Laboratory data

InVO4 (Cmcm, 24 atoms per cell, powder XRD) | lab-measured | volume of the unit cell 319.7 Å³
NdSe (NaCl type, Fm-3m, 8 atoms per cell) | lab-measured | volume of the unit cell 206.1 Å³
Cu2C3N3H5I2 (P-1, Z = 2, 293 K, diffraction) | lab-measured | volume of the unit cell 453.3 Å³
Co2HfAl (Fm-3m, Z = 4) | lab-measured | volume of the unit cell 220.9 Å³
Na4Fe2O5 (P21/c, Z = 4, diffraction) | lab-measured | volume of the unit cell 599.1 Å³
PbS (Fm-3m, Z = 4) | lab-measured | volume of the unit cell 209.1 Å³
Ba2Si3O8 (P21/c, Z = 4, diffraction) | lab-measured | volume of the unit cell 813.5 Å³
NaBi (P4/mmm, 2 atoms per cell, powder) | lab-measured | volume of the unit cell 57.46 Å³
NbP (I41md, Z = 4, single crystal, single-crystal X-ray diffraction) | lab-measured | volume of the unit cell 126.4 Å³
TaMn2 (C14, P63/mmc, Z = 4) | lab-measured | volume of the unit cell 163.3 Å³
Nb3Al (cubic, Pm-3n, 8 atoms per cell) | lab-measured | volume of the unit cell 139.5 Å³
LiAlCl4 (P21/c, 24 atoms per cell, diffraction) | lab-measured | volume of the unit cell 591.2 Å³
KThCuS3 (Cmcm, Z = 4, single crystal, single-crystal X-ray diffraction) | lab-measured | volume of the unit cell 594.2 Å³
As4O6 (D6_1 type (cubic), Fd-3m, 80 atoms per cell) | lab-measured | volume of the unit cell 1349 Å³
Lu2AlSi2 (Immm, Z = 2, single crystal, single-crystal X-ray diffraction) | lab-measured | volume of the unit cell 190.7 Å³
EuSe (Fm-3m, Z = 4, diffraction) | lab-measured | volume of the unit cell 237.3 Å³
Cs2PtBr6 (K2PtCl6 type, cubic, Fm-3m, 36 atoms per cell, X-ray powder diffraction) | lab-measured | volume of the unit cell 1201 Å³
Zn2Si3Pb4SO15 (P21, Z = 2, diffraction) | lab-measured | volume of the unit cell 719.5 Å³
LaMn2Si2 (ThCr2Si2 type, I4/mmm, 10 atoms per cell, powder, X-ray diffraction) | lab-measured | volume of the unit cell 179.6 Å³
Th2NiB10 (Pbam, Z = 2, diffraction) | lab-measured | volume of the unit cell 264 Å³
PtSb (NiAs type, P63/mmc, 4 atoms per cell) | lab-measured | volume of the unit cell 80.83 Å³
Ba2YbSbO6 (Fm-3m, Z = 4, diffraction) | lab-measured | volume of the unit cell 586 Å³
CoUC2 (P4/nmm, Z = 2) | lab-measured | volume of the unit cell 89.43 Å³
U3Si (U3Si type, body-centered tetragonal, I4/mcm, Z = 4) | lab-measured | volume of the unit cell 316.1 Å³